Simulation summary

When IrSr2O3 in Immm, orthorhombic is calculated with r²SCAN, the V/N is 15.1 Å^3/atom. When C12H17ClN2OS in P-1, triclinic is calculated with r2SCAN+rVV10, the unsigned quadrupole coupling constant (QCC) of S is 36.3 MHz, the frequency of the uppermost S NQR line is 20.4 MHz, the EFG tensor eigenvalue V_zz for Cl is 2.57 ×10²¹ V/m², the asymmetry parameter η of the Cl EFG tensor is 0.87, the unsigned quadrupole coupling constant (QCC) of Cl is 5.08 MHz and the frequency of the uppermost Cl NQR line is 2.84 MHz. We ran r²SCAN on an AuNi4Er(110) slab in F-43m, cubic (terminated by 2 Ni, with ErNi2Au beneath) and found that its work function is 4.12 eV. When Cr2W5V5 in C2/m, monoclinic is calculated with r²SCAN, the magnetic moment per atom is 0.00 μ_B/atom. We ran r²SCAN on the O 1s core level of Ba6Ni5O15 in R32 (reference: IrO2, in space group 136) and found that its core-level shift in the initial-state approximation is -1.91 eV. When Sc3Pd2Ga in P4/mmm is calculated with r²SCAN, the N(E_F) is 0.63 per eV per atom. When InCuNd in P-62m, hexagonal is calculated with r²SCAN, the volume-normalised absorption cross-section of a small spherical particle in water over 400–700 nm is 14 μm²/μm³ and the volume-normalised absorption cross-section of a small spherical particle in water over 700–1350 nm is 5.3 μm²/μm³. Measurements on In5P2As3 (alloy, F-43m) find a band gap of 0.79 eV (film, 77 K, photoluminescence). When In5P2As3 in Cm, monoclinic (under 6 GPa) is calculated with r2SCAN0, the theoretical energy gap is 2.15 eV. We ran HSE06 on H at an interstitial site complexed with the Si vacancy in HfSiO4 in I41/amd, tetragonal (remark: v_Si(-4) may not be converged; v_Si can rearrange into a lower defect) and found that its pair binding energy (energy cost of separating the pair) for Fermi energy at mid-gap is 3.83 eV and its pair binding energy (energy cost of separating the pair) for Fermi energy at the conduction band edge is -1.17 eV. As measured, ZnSe (F-43m) has a volume of 22.76 Å³/atom (diffraction). We ran vdW-DF3-opt1 on ZnSe in P6222, hexagonal and found that its V/N is 20.3 Å^3/atom. When a-AlOxNy (N/(N+O) = 0.47) is calculated with r2SCAN+rVV10 (remark: a learned potential made the glass; this method failed its lab check; its conductivities tend to be low), the AF thermal conductivity at 100 K is 0.574 W/(m·K), the AF thermal conductivity at 150 K is 0.935 W/(m·K), the AF thermal conductivity at 200 K is 1.21 W/(m·K), the AF thermal conductivity at 250 K is 1.42 W/(m·K), the AF thermal conductivity at 400 K is 1.77 W/(m·K) and the AF thermal conductivity at 500 K is 1.88 W/(m·K). We ran r²SCAN on the (001) surface of Ni2Pd4CuAg in P4/mmm and found that its surface energy per unit area is 1.32 J/m².